Calculated properties

C18H10Cl2O2S2 (space group P-1, no. 2), at 0.5 GPa by rVV10 => volume 10.6 Å³/atom; vs expt.: C18H10Cl2O2S2 (P-1) at ambient pressure: volume 11.20 Å³/atom (130 K, diffraction)
KNOF2 (space group Pnma) by DFT (r2SCAN) => field gradient Vzz (K) -1.12 ×10²¹ V/m², field gradient's asymmetry (K) 0.63, quadrupole coupling size (K) 1.63 MHz, highest NQR line (K) 0.866 MHz, field gradient Vzz (N) -12.7 ×10²¹ V/m², field gradient's asymmetry (N) 0.00
monoclinic Fe4Al13 by BEEF-vdW => net moment 0.00 μB/atom
GeS (germanium monosulfide) (space group P4/nmm, no. 129), mobile holes (h⁺) by r²SCAN+SOC (remark: The undoped crystal's own electrons and holes change the coefficient by 10 μV/K or more up to 10¹⁸ per cm³ at 900 K, and the second set's often at heavier doping and lower temperature too. Those values hang on the gap, and on giving electrons and holes the same relaxation time. r2SCAN usually makes a gap too narrow. HSE06 gives these bands a gap of 1.13 eV) => highest power factor over relaxation time (with a coefficient of at least 100 microvolt per K, 300 K) 21 ×10¹⁰ W/(m K² s)
La3Ag2Zn2 (space group Immm, no. 71) by DFT (r2SCAN) => shear modulus 17.2 GPa, Young's modulus 45.9 GPa, Poisson ratio 0.34, density 6.99 g/cm³, hydrostatic bulk modulus 44.7 GPa, universal anisotropy index 1.3
Na2Mg2SbBi (space group P4mm, no. 99) by DFT (r2SCAN) => computed smallest direct gap 1.219 eV
RuNiCu4 (space group P4/mmm, no. 123) by DFT (PBEsol) => lowest optical phonon at the zone centre (negative if imaginary) 87.72 cm⁻¹, resistivity from phonons at 300 K (in the basal plane) 9.210 μΩ cm, resistivity from phonons at 300 K (along c) 24.70 μΩ cm, electrons' mean free path at 300 K 9.976 nm
V3O5 (trivanadium pentoxide) (space group P-1, no. 2) by r²SCAN+U => elastic constant (C45) -1.7 GPa, elastic constant (C46) -5.4 GPa, elastic constant (C56) -11.6 GPa